Computed values

- MgSb2 (magnesium antimonide) (Pna21, No. 33): DFT (PBEsol) lowest zone-centre optic mode frequency (negative when imaginary) 24.03 cm⁻¹
- stannite-type Cu2FeGeSe4, (111) facet: DFT (r2SCAN) (remark: may be polar) surface energy per unit area 0.5 J m⁻²
- SmYS2Br2 (Pmm2, No. 25): r²SCAN+rVV10 shifted to the HSE06 gap (remark: 4f levels left out) direct optical absorption onset E_onset at 1 μm⁻¹ 4.10 eV, computed excess of the optical onset over the energy gap 0.35 eV, direct optical absorption onset E_onset at 10 μm⁻¹ 4.28 eV, direct absorption coefficient at 589 nm 0.00 per μm, ideal PCE at 0.5 μm absorber thickness (direct transitions only) 0.0 %
- film of MgAg on 6H-SiC(0001): r²SCAN with HSE06 band edges (remark: this method failed its lab check) n-type barrier height 1.13 eV, p-type barrier height 1.78 eV
- YAuOSe (Cmme, No. 67): r²SCAN + spin-orbit coupling magnitude of the valence-band spin splitting 0.00 meV, linear spin-splitting coefficient for holes 0.00 eV Å, conduction-band spin splitting Δ_c 0.00 meV, linear spin-splitting coefficient of the conduction band 0.00 eV Å
- R-3m KSmS2(10-14) on P21/m HfS3(001): r²SCAN+rVV10 W_sep 0.302 J m⁻², shortest distance across the interface 3.29 Å, potential step due to the interface dipole -0.0763 eV
- La2Pd2O5 (lanthanum palladium oxide) (P42/m, No. 84), Mn-for-Pd substitution (Mn_Pd), in the growth that favours it most: r²SCAN with HSE06 band edges formation energy E_f of the defect with charge 0 for a Fermi level at the top of the valence band 2.37 eV
- ZnTi4N2S (P-6m2, No. 187): DFT (r2SCAN) Re(ε) at 633 nm -0.16, imaginary part of the dielectric function at 633 nm 19
- intermetallic EuTl3 (Pm-3m, No. 221), (111) facet, top layer EuTl3, then EuTl3: DFT (r2SCAN) surface energy per unit area 0.5 J m⁻²
- SrMgAuSi2 (I-4m2): DFT (r2SCAN) C11 135 GPa, C12 36.0 GPa, C13 44.4 GPa, C33 153 GPa, C44 61.7 GPa, C66 40.6 GPa
- HfNiSi3 (hafnium nickel silicide) (Cmmm, No. 65): DFT (r2SCAN) imaginary dielectric function ε_2 (interband only) at 0.5 eV 56, imaginary dielectric function ε_2 (interband only) at 0.75 eV 37, imaginary dielectric function ε_2 (interband only) at 1 eV 41, imaginary dielectric function ε_2 (interband only) at 1.25 eV 35, imaginary dielectric function ε_2 (interband only) at 1.5 eV 26, imaginary dielectric function ε_2 (interband only) at 2 eV 21
- CaBi2S4 (R-3m): r²SCAN+rVV10 exfoliation energy 16.9 meV/Å², energy cost per atom of exfoliating a layer 34 meV/atom, single-layer ionisation potential 6.76 eV
- FeF4 (iron fluoride) (P21/c, No. 14): r²SCAN+U formation energy -2.1 eV per atom
- intermetallic Ti2CoCu (P4mm, No. 99): SevenNet-l3i5 (machine-learned potential) (remark: doubtful: it relaxed to a cell whose proportions differ from the given one's by over 8%) formation energy -0.2 eV per atom
- Ca7CuZn8O16 (calcium copper zinc oxide) (P21, No. 4), (100) facet: DFT (r2SCAN) surface energy per unit area 1.3 J m⁻²
- Mg2Pt5B (magnesium platinum boride) (I4mm, No. 107): DFT (r2SCAN) phonon energy ħω below which 50% of the resistivity ρ(77 K) arises 9.2 meV
- C15H12ClN3O (P-1, No. 2): r²SCAN+rVV10 shear modulus 5.6 GPa, Young's modulus E 14.8 GPa, Poisson's ratio 0.32, mass density 1.55 g/cm³, inverse volume compressibility 12.5 GPa, universal anisotropy index A^U 8.0
- Li2TiN2 (P-3m1), +2.4% uniaxial strain along [1-100]: LDA+U lowest zone-centre optic mode frequency (negative when imaginary) 179.2 cm⁻¹, mean clamped-ion dielectric constant 8.589, long-wavelength refractive index n_∞ averaged over polarisation directions 2.931
- glassy In40O60, interstitial H atom (H_i), mean over sites, Fermi level at the valence band's top, against H2 molecules: hybrid DFT (HSE06) (remark: this method failed its lab check; a learned potential made the glass) formation energy of the +1 charge state -3.41 eV
- Rb5GaCl6 (rubidium gallium chloride) (C2/m, No. 12): r²SCAN + spin-orbit coupling magnitude of the valence-band spin splitting 0.00 meV, linear spin-splitting coefficient for holes 0.00 eV Å, conduction-band spin splitting Δ_c 0.00 meV, linear spin-splitting coefficient of the conduction band 0.00 eV Å
- C15 UAl2: DFT (r2SCAN) imaginary dielectric function ε_2 (interband only) at 0.5 eV 83, imaginary dielectric function ε_2 (interband only) at 0.75 eV 68, imaginary dielectric function ε_2 (interband only) at 1 eV 53, imaginary dielectric function ε_2 (interband only) at 1.25 eV 41, imaginary dielectric function ε_2 (interband only) at 1.5 eV 30, imaginary dielectric function ε_2 (interband only) at 2 eV 25
- AgBiZnF6 (silver bismuth zinc fluoride) (P-31c, No. 163): hybrid DFT (HSE06) computed band gap 4.6 eV
- Y3Fe2Ga3O12 garnet: r²SCAN+U shortest Ga–O bond length 1.84 Å, shortest Fe–O bond length 2.03 Å, shortest Y–O bond length 2.35 Å
- kyawthuite (BiSbO4) (C2/c, No. 15), (111) facet: r²SCAN+rVV10 surface energy per unit area 1.2 J m⁻²
- intermetallic Mg5PdZn4 (P4/mmm, No. 123): DFT (r2SCAN) Re(ε) at 633 nm -28, imaginary part of the dielectric function at 633 nm 14
- CaBiO3 (calcium bismuth oxide) (R3, No. 146): DFT (r2SCAN) powder SHG coefficient 11.7 pm/V, d_max for E(2ω) ∥ E(ω) 17.6 pm/V, nonlinear optical Miller delta δ_M 0.229 pm/V
- KLaO2(10-14) (R-3m)/La2O3(01-11) (P-3m1) interface: r²SCAN+rVV10 W_sep 0.864 J m⁻², shortest distance across the interface 2.37 Å, potential step due to the interface dipole -1.13 eV
- BaAl2Ge2 (barium aluminum germanide) (I4/mmm, No. 139): DFT (r2SCAN) magnitude of e²qQ/h at the Al site 4.55 MHz, highest-frequency Al NQR line 1.36 MHz, principal component of the electric field gradient at the germanium site -10.3 ×10²¹ V/m², EFG asymmetry parameter η at the Ge site 0.00, magnitude of e²qQ/h at the Ge site 48.8 MHz, highest-frequency Ge NQR line 8.13 MHz
- CaCuP2 (calcium copper phosphide) (Fmm2, No. 42): DFT (r2SCAN) principal component of the electric field gradient at the calcium site -0.25 ×10²¹ V/m², EFG asymmetry parameter η at the Ca site 0.80, magnitude of e²qQ/h at the Ca site 0.243 MHz, highest-frequency Ca NQR line 0.048 MHz, principal component of the electric field gradient at the copper site 1.72 ×10²¹ V/m², EFG asymmetry parameter η at the Cu site 0.31
- WSb2O6 (P-1, No. 2): DFT (r2SCAN) shear modulus 35.5 GPa, Young's modulus E 87.4 GPa, Poisson's ratio 0.23, mass density 6.77 g/cm³, inverse volume compressibility 53.7 GPa, universal anisotropy index A^U 0.55 [lab value: WSb2O6 (tungstibite, P21212): density 6.9 g/cm³ (single crystal)]
- chalcopyrite AgAlS2, Pt-for-Ag substitution (Pt_Ag), 1 in 8: r²SCAN+rVV10 computed largest energy gap near the Fermi level 0.797 eV, computed electronic gap between occupied and empty levels 0.575 eV [lab value: undoped AgAlS2 (I-42d): band gap 3.13 eV (single crystal, room-temperature gap)]
- NbNi3Al2 (P4/mmm): DFT (r2SCAN) V/N 12 Å³/atom